DFT results

Crystal, Symmetry, Functional, Plasma frequency [eV], Fermi-surface rms average of v_F [×10⁵ m/s], Product of electrical resistivity ρ and carrier mean free path λ [×10⁻¹⁶ Ω m²], Minimum unscreened plasma frequency [eV], Maximum plasma energy ħω_p [eV], Resistivity–mean free path product along the best axis [×10⁻¹⁶ Ω m²], expt.
Ir₄P₄Y₃, Immm, r²SCAN, 2.59, 4.00, 32.3, 1.73, 3.13, 23.2, -
Al₁₂Ca, I4/mmm, r²SCAN, 7.38, 9.53, 9.11, 7.28, 7.58, 8.68, -
MgNi3Zn4, P4/mmm, r²SCAN, 5.84, 6.33, 10.1, 5.31, 6.79, 8.05, -
UPd2Al3, P6/mmm, r²SCAN, 3.82, 5.88, 20.7, 3.42, 4.52, 17.0, plasma energy = 5.46 eV (Optical reflectivity)
ordered Sc₃GeTe₁.₅S₀.₅, C2/m, r²SCAN, 3.17, 4.84, 25.0, 2.26, 3.55, 19.4, -
AgIn₃Sn, Fmmm, r²SCAN, 6.41, 10.1, 12.8, 5.13, 7.80, 9.10, -
AlCuLa, P2₁/c, r²SCAN, 2.60, 2.75, 22.0, 2.37, 2.98, 17.6, -
Pd4Pt4Ag, I4/mmm, r²SCAN, 5.60, 3.79, 7.14, 5.58, 5.65, 7.10, -
SbP2, C2/m, r2SCAN+rVV10, 2.23, 6.47, 68.7, 1.50, 2.63, 52.7, -
AgGe₃La₂Pd₄, P-4m2, r²SCAN, 4.24, 4.88, 14.6, 3.49, 4.57, 12.8, -
Br₆La₄Si, Pbam, r2SCAN+rVV10, 1.60, 3.18, 63.6, 0.27, 2.74, 21.8, -
Ag₂AlZn₈, C2/m, r²SCAN, 7.79, 11.0, 9.61, 6.47, 8.56, 8.26, -
As₃Ca₂GePt₄, P-4m2, r²SCAN, 4.20, 4.68, 14.4, 3.57, 4.48, 12.8, -
AgBa₂Cu, Amm2, r²SCAN, 3.55, 4.72, 19.5, 2.83, 4.21, 14.6, -
Y3RhGa3Sn2, P-62m, r²SCAN, 3.04, 4.70, 27.5, 2.93, 3.26, 22.3, -
Co₂SiZr₂, Cmmm, r²SCAN, 2.83, 2.46, 17.7, 2.07, 3.32, 13.2, -